Compound  Space group  Case  Method  Remark  Result  measured
monoclinic NbAg2LiSe3S  Cm, No. 8  -  PET-OMat-S (machine-learned potential)  -  cell volume per atom 29.7 Å^3/atom  -
Li2Zn2AsP  Cm  -  DFT-PBEsol  -  lowest zone-centre optic mode frequency (negative when imaginary) 84.83 cm⁻¹  -
YHf2Zr3N6  C2/m  -  DFT (r2SCAN)  -  mean Bader charge on yttrium atoms 1.79 e; mean Bader charge on hafnium atoms 2.14 e; mean Bader charge on zirconium atoms 1.95 e; mean Bader charge on nitrogen atoms -1.99 e  -
Na2CoF2Cl2  C2/m  spins up-down-up-down  DFT-PBEsol  -  mean nearest-neighbor separation 2.174 Å  -
NbSiSb  P4/nmm  -  DFT (r2SCAN)  -  interband ε2 averaged over 800–2500 nm 14  -
triclinic K2Zn(H2P2O7)2·2H2O  P-1, No. 2  Zn self-interstitial, defect formation energy minimized over growth conditions  r2SCAN with HSE06 band edges  further charges may be stable  defect formation energy at mid-gap 4.19 eV  -
triclinic C2H2BClF3N  P-1, No. 2  -  r2SCAN+rVV10  -  energy above the convex hull 206 meV/atom; energy of cohesion 4.77 eV/atom; density 2.01 g cm⁻³  -
monoclinic palladium bismuth antimonide (Pd4BiSb)  C2/m, No. 12  -  DFT (r2SCAN)  -  N_4d(EF) of Pd in states/(eV·Pd atom) 0.24; N_6s(EF) of Bi in states/(eV·Bi atom) 0.057; N_6p(EF) of Bi in states/(eV·Bi atom) 0.45; N_5s(EF) of Sb in states/(eV·Sb atom) 0.11; N_5p(EF) of Sb in states/(eV·Sb atom) 0.40  -
tetragonal barium triselenide  P-42_1m, No. 113  -  DFT (r2SCAN)  -  cell volume per atom 29.0 Å^3/atom  volume 28.15 Å³/atom (diffraction)
monoclinic chromium vanadium sulfide (Cr2VS4)  Cm, No. 8  -  DFT (r2SCAN)  -  cell volume per atom 16.6 Å^3/atom  -
tetragonal intermetallic TiNi3Li2  P4/mmm, No. 123  fixed TiNi3Zn2 cell  DFT (r2SCAN)  -  c-axis resistivity scaling figure of merit (ρ0λ) 9.767 10⁻¹⁶ Ω m²  -
rhombohedral intermetallic CaAu2Al  R-3m, No. 166  -  DFT (r2SCAN)  -  intraband plasma frequency 6.62 eV; vF,rms 9.28 ×10⁵ m/s; ρ·λ 11.1 ×10⁻¹⁶ Ω m²; ωp,min 3.93 eV; ωp,max 7.61 eV; figure of merit ρλ along the optimal transport axis 8.71 ×10⁻¹⁶ Ω m²  -
CuP2TeO8  P21/m  -  DFT (r2SCAN)  -  energy above the convex hull 22 meV/atom; energy of cohesion 4.73 eV/atom; density 4.17 g cm⁻³; E_form (SOC) -1.752 eV/atom  -
rhombohedral Nb2HfSi2C5  R3m, No. 160  (0001) in-plane biaxial strain of -3%  OFR2  -  D(E) averaged from about 0.2 eV below to about 0.2 eV above EF 0.402 states/eV per atom  -
monoclinic intermetallic MgAg4Ga3  C2/m, No. 12  -  DFT (r2SCAN)  -  worst-axis ρ0λ 10.8 ×10⁻¹⁶ Ω m²  -
triclinic C6H6KLiO7  P-1, No. 2  -  r2SCAN+rVV10  -  electron effective mass m* 4.30 m₀  -
tetragonal copper indium selenide  P-4m2, No. 115  -  hybrid DFT (HSE06)  -  theoretical Eg 0.69 eV  CuInSe2 (chalcopyrite, I-42d): band gap 1.0 eV (direct)
orthorhombic intermetallic ZrTi2  Cmcm, No. 63  -  DFT (r2SCAN)  -  worst-axis ρ0λ 28.9 ×10⁻¹⁶ Ω m²  -
trigonal yttrium hafnium phosphide (YHf2P3)  P-3m1, No. 164  -  DFT (r2SCAN)  -  ε1 at 633 nm 1.1; optical dielectric constant (imaginary part, 633 nm) 6.2  -
tetragonal SnZnCuAgTe4  I-4, No. 82  -  HSE06 with spin-orbit coupling where it matters, averaged at 300 K, over all directions  -  direction-averaged hole mass from HSE06 0.41 m₀  -
monoclinic monocalcium ferrite  P2_1, No. 4  -  r2SCAN+U  -  magnetic moment per atom 0.00 μB/atom  -
triclinic C16H16N2O3  P-1, No. 2  -  hybrid DFT (HSE06)  -  theoretical Eg 3.38 eV  -
orthorhombic MoRbSbO6(011) surface  Ima2, No. 46  -  DFT (r2SCAN)  -  surface energy σ 0.68 J/m²  -
As2Te3(100) [C2/m] covered by CaSnF6(01-12) [R-3]  -  -  r2SCAN+rVV10 with HSE06 band edges  -  barrier height for holes going from CaSnF6 to As2Te3 -6.49 eV; barrier height for electrons going from As2Te3 to CaSnF6 0.81 eV  -
tetragonal intermetallic Cr3Al4  I4/mmm, No. 139  (001) in-plane biaxial strain of -2.4%  DFT-PBEsol  -  cell volume per atom 13.0 Å^3/atom  -
tetragonal Ni2Ti2GeSb  I-42d, No. 122  calculated at 300 K  DFT (r2SCAN)  -  frequency ω at which the normalized cumulative κL reaches 50% 74 cm⁻¹; frequency ω at which the normalized cumulative κL reaches 90% 156 cm⁻¹  -
tetragonal lithium yttrium silicide (LiY2Si2)  P4/mbm, No. 127  -  DFT (r2SCAN)  -  magnetic moment on the lithium atom 0.06 μ_B; magnetic moment on the yttrium atom 0.09 μ_B  -
monoclinic platinum tin oxide (Pt2SnO6)  P2_1/c, No. 14  -  hybrid DFT (HSE06)  -  cell volume per atom 11.1 Å^3/atom  -
orthorhombic nickel orthophosphate  Cmce, No. 64  -  hybrid DFT (HSE06)  -  theoretical Eg 4.92 eV  Ni3(PO4)2 (P21/c): band gap 4.74 eV (powder, diffuse reflectance)
BiFeOTe2  P1  -  DFT (r2SCAN)  -  density of states at the Fermi energy 0.30 per eV per atom  -
rhombohedral ammonium beryllium borate fluoride  R3, No. 146  -  r2SCAN+rVV10  -  number of 2p electrons per oxygen atom in filled states 5.0; centroid of the occupied O 2p PDOS (E_VBM = 0) -2.64 eV; number of 2p electrons per fluorine atom in filled states 5.7; centroid of the occupied F 2p PDOS (E_VBM = 0) -1.85 eV  -
m-zirconium oxide  -  complex of N incorporated on the O sublattice and Al incorporated on the Zr sublattice  DFT (r2SCAN)  the host may rearrange around Al_Zr–N_O(0)  pair binding energy (Al_Zr^{-} + N_O^{+} -> (Al_Zr–N_O)^{0}, energy released on pairing) 1.21 eV  -